Q: What does r²SCAN give for tetragonal Sc-Mg-Ga compound Sc₂MgGa₉ (P4/mmm)?
A: The V/N is 17.1 Å³ per atom.

Task: estimate the r²SCAN result for trigonal manganese aluminum nitride MnAlN₂ (P3m1) (remark: the magnetic order is undecided).
Answer: largest atom-resolved magnetic moment 2.94 μB, Js 0.00 T and absolute spin polarisation at the Fermi level 0.00 %

Task: estimate the HSE result for monoclinic lanthanum bismuth antimonide La₆Bi₅Sb (C2/m).
Answer: calculated Eg (with SOC) 0.00 eV

Q: What does r²SCAN give for trigonal Cs₃As₅O₉ (P31m)?
A: The V/N is 22.7 Å³ per atom.
When Cs3As5O9 (P31m) is measured, the volume is 21.95 Å³/atom (diffraction).